We ran HSE06 on a $\mathrm{Te_{Al}}$ center in Rh2O3(II)-type Al$_2$O$_3$ (1 of 16 replaced) and found that its a-axis length is 7.073 Å, its lattice parameter b is 4.887 Å, its lattice constant c is 5.011 Å, its average nearest-neighbor distance at the 6-coordinate dopant site is 2.230 Å and its volumetric strain based on volume per atom is 4.653 %.

When orthorhombic Ba$_2$BiInSe$_5$ (Cmc2$_1$) is calculated with PBE0, the a-axis length is 4.324 Å, the lattice parameter b is 19.298 Å and the lattice constant c is 13.338 Å. Experimentally, it has a = 4.328, b = 19.117, c = 13.181 Å (293 K, diffraction, on the paper's own axes).

We ran r2SCAN on tetragonal Cu$_{12}$Zn$_3$Sn (P4/mmm) (at a pressure of 8 GPa) and found that its a-axis length is 3.660 Å, its lattice constant c is 14.19 Å, its ρ is 9.413 g cm⁻³, its average nearest-neighbor distance is 2.521 Å, its shortest bond length from Zn to its first coordination sphere is 2.507 Å and its longest Zn–neighbour distance in the first coordination sphere is 2.588 Å.

We ran r2SCAN0 on orthorhombic CaIrO$_3$ (Cmcm) and found that its a-axis length is 3.145 Å, its lattice parameter b is 9.804 Å and its lattice constant c is 7.207 Å. When it is measured, a = 3.143, b = 9.882, c = 7.302 Å (diffraction, on the paper's own axes).

We ran r2SCAN on cubic ZrNi$_4$Ag (F$\bar{4}$3m) and found that its a-axis length is 6.777 Å.

We ran PBEsol on orthorhombic Mn$_3$Co$_2$Ni$_7$ (Pmmm) (uniaxially strained by -0.75% along [100]) and found that its a-axis length is 3.440 Å, its lattice parameter b is 3.514 Å, its lattice constant c is 10.54 Å, its ρ is 9.037 g cm⁻³, its average nearest-neighbor distance is 2.453 Å and its shortest bond length from Co to its first coordination sphere is 2.444 Å.

We ran r2SCAN on F substituting for O (site 1 of 3) in CaHfGeO5 (C2/c) (1 in 20) and found that its a-axis length is 6.843 Å, its lattice parameter b is 9.157 Å, its lattice constant c is 7.567 Å, its average nearest-neighbor distance at the 3-coordinate dopant site is 2.245 Å and its volumetric strain based on volume per atom is 1.917 %.

When YbAs (Fm-3m) is calculated with HSE06, the a-axis length is 5.794 Å. Measurements on YbAs (Fm-3m) find a = 5.698 Å (NaCl type).